DFT results

- FeSi2 in P4/mmm, +2% uniaxial strain along [001]: LDA volume 12.1 Å³ per atom [experiment: unstrained FeSi2 (P4/mmm): volume = 12.88 Å³/atom (diffraction)]
- Cs2InH5 in P4/mmm: r2SCAN volume 22.1 Å³ per atom